## Ca3Ga2Ge2 in Immm
r²SCAN results
energy above hull (E_hull): 0.0 meV/atom
cohesive energy (E_coh): 3.52 eV/atom
total DOS at the Fermi energy: 0.24 per eV per atom
γ_band: 3.92 mJ/(mol K²)
ρ: 4.01 g cm⁻³

## MgZn2O3 in Cc
r²SCAN results
Cv (T = 50 K): 18.0 J/(mol K)
Cv (T = 100 K): 46.2 J/(mol K)
Cv (T = 200 K): 90.6 J/(mol K)
Cv (T = 298 K): 115.8 J/(mol K)
Cv (T = 600 K): 139.8 J/(mol K)
Cv (T = 1000 K): 145.8 J/(mol K)

## Sr2CaBN3 in P4/mmm
r²SCAN results
Cv (T = 50 K): 32.9 J/(mol K)
Cv (T = 100 K): 75.6 J/(mol K)
Cv (T = 200 K): 118.3 J/(mol K)
Cv (T = 298 K): 137.2 J/(mol K)
Cv (T = 600 K): 158.9 J/(mol K)
Cv (T = 1000 K): 168.0 J/(mol K)

## Mg4AuSn in R-3m
r²SCAN results
energy above hull (E_hull): 61 meV/atom
cohesive energy (E_coh): 2.58 eV/atom
total DOS at the Fermi energy: 0.37 per eV per atom
γ_band: 5.22 mJ/(mol K²)
ρ: 4.81 g cm⁻³
formation energy E_f calculated with spin–orbit coupling (SOC): -0.339 eV/atom

## cinnabar-type HgSe in P3_221
PET-OMAD-S (machine-learned potential) results
S_298.15: 100.26 J/(mol K)
experimental value: HgSe (F-43m): standard entropy 98.5 J/(mol K) (298.15 K, value selected in the NEA review of Olin et al.)

## Pd13Ge2 in P-1
r²SCAN results
energy above hull (E_hull): 32 meV/atom
cohesive energy (E_coh): 4.29 eV/atom
total DOS at the Fermi energy: 0.65 per eV per atom
γ_band: 23.1 mJ/(mol K²)
ρ: 11.33 g cm⁻³

## monoclinic La2NiMnO6
r²SCAN+U results
phonon contribution to the entropy (T = 50 K): 13 J/(mol K)
phonon contribution to the entropy (T = 100 K): 51 J/(mol K)
phonon contribution to the entropy (T = 200 K): 136 J/(mol K)
phonon contribution to the entropy (T = 298 K): 208 J/(mol K)
phonon contribution to the entropy (T = 600 K): 362 J/(mol K)
phonon contribution to the entropy (T = 1000 K): 484 J/(mol K)

## DyRu2Si2 in Fmmm
PBEsol+DMFT results
electronic specific heat coefficient: 5.695 mJ/(mol K²)

## La3Au2In in P4/mmm
r²SCAN results
energy above hull (E_hull): 50 meV/atom
cohesive energy (E_coh): 4.28 eV/atom
total DOS at the Fermi energy: 0.78 per eV per atom
γ_band: 10.98 mJ/(mol K²)
ρ: 9.10 g cm⁻³
formation energy E_f calculated with spin–orbit coupling (SOC): -0.783 eV/atom

## Ti4Pt4SnSi3 in P-43m
PBEsol results
average linear thermal expansion coefficient at 300 K: 6.641 ×10⁻⁶ K⁻¹
thermodynamic Grüneisen parameter γth at 300 K: 1.587
constant-pressure heat capacity at 300 K: 273.2 J/(mol K)
S_298.15: 334.7 J/(mol K)
Δn (ne − no): 0.000

## WRh8 in I4/mmm
PBEsol+DMFT results
electronic specific heat coefficient: 26.181 mJ/(mol K²)

## ThTe3 in P2_1/m
r²SCAN+rVV10 results
phonon contribution to the entropy (T = 50 K): 38.4 J/(mol K)
phonon contribution to the entropy (T = 100 K): 87.6 J/(mol K)
phonon contribution to the entropy (T = 200 K): 150.4 J/(mol K)
phonon contribution to the entropy (T = 298 K): 188.8 J/(mol K)
phonon contribution to the entropy (T = 600 K): 258.0 J/(mol K)
phonon contribution to the entropy (T = 1000 K): 308.4 J/(mol K)

## TaCuZnGa in Pmmm
r²SCAN results
energy above hull (E_hull): 84 meV/atom
cohesive energy (E_coh): 4.19 eV/atom
total DOS at the Fermi energy: 0.31 per eV per atom
γ_band: 2.92 mJ/(mol K²)
ρ: 10.95 g cm⁻³
formation energy E_f calculated with spin–orbit coupling (SOC): -0.143 eV/atom

## VNi2Pd6 in C2/m
r²SCAN results
energy above hull (E_hull): 55 meV/atom
cohesive energy (E_coh): 4.39 eV/atom
total DOS at the Fermi energy: 0.93 per eV per atom
γ_band: 19.80 mJ/(mol K²)
ρ: 10.76 g cm⁻³

## Ga5As3Se3 in Pmm2
r²SCAN+rVV10 results
Cv (T = 50 K): 84 J/(mol K)
Cv (T = 100 K): 168 J/(mol K)
Cv (T = 200 K): 236 J/(mol K)
Cv (T = 298 K): 256 J/(mol K)
Cv (T = 600 K): 270 J/(mol K)
Cv (T = 1000 K): 273 J/(mol K)

## Co6Ga5Ge in Cmmm, (010) face, 12.1 Å film
PBEsol+DMFT results
electronic specific heat coefficient: 23.88 mJ/(mol K²)